Simulation summary

Compound; Space group; Method; Remark; Energy of formation [eV/atom]; lab value
MgBa2P2; Cmc2_1, orthorhombic; r²SCAN+rVV10; -; -1.21; -
Pb31SbSe32; R3m, rhombohedral; r²SCAN+rVV10; -; -0.64; -
Al2GaInP4; R3m, rhombohedral; SevenNet-l3i5 (machine-learned potential); -; -0.46; -
AcLaTl2Se2S2; P2/m; HSE06; -; -1.64; -
Rb2LiRuH6; P-3m1; r²SCAN; -; -0.30; -
MgLuRbS3; Cmcm, orthorhombic; r²SCAN+rVV10; -; -1.92; -
W2ZrN4; Pnnm, orthorhombic; r²SCAN; -; -1.07; -
TaCrMg2O6; P2_1/m, monoclinic; r²SCAN+U; -; -2.90; -
Hf2CuNi; Amm2; MS0; doubtful: it includes the strain energy of another functional's geometry; -0.32; -
RuMnHf2; Fm-3m, cubic; r²SCAN; -; -0.39; -
NaGeP; R3m, rhombohedral; r²SCAN+rVV10; -; -0.36; -
C19H16CrO3Si; P-1, triclinic; r²SCAN+rVV10; -; -0.12; -
AgMoSr2O6; C2/m, monoclinic; optB88-vdW; doubtful: it relaxed to a cell whose proportions differ from the given one's by over 8%; -2.49; -
TaMoSb; P4/nmm; r²SCAN+rVV10; -; -0.09; -
CdAuCe; P-62m, hexagonal; r²SCAN; -; -0.67; -
Ba4TiN4; P-1; r²SCAN; -; -1.02; -
Li4Cu5O10; C2/m; r²SCAN; -; -1.08; -
Heusler TiCo2Si; -; r²SCAN; -; -0.68; formation enthalpy = -245 kJ/mol, or -0.636 eV per atom (at 298 K, by direct synthesis calorimetry)
Zn2SrK2Se3S; P-1, triclinic; HSE06; -; -1.34; -
Rh12Ti3Sc; P4/mmm, tetragonal; r²SCAN; -; -0.66; -
Pb2As3O6Br; P2_1/m, monoclinic; r²SCAN; -; -1.33; -
ZnCu3Ni12; P4/mmm, tetragonal; r²SCAN; -; 0.01; -
HgSiSb2; I-42d, tetragonal; HSE06+D3; -; 0.14; -
V6Ta7; R-3m, rhombohedral; r²SCAN; -; -0.06; -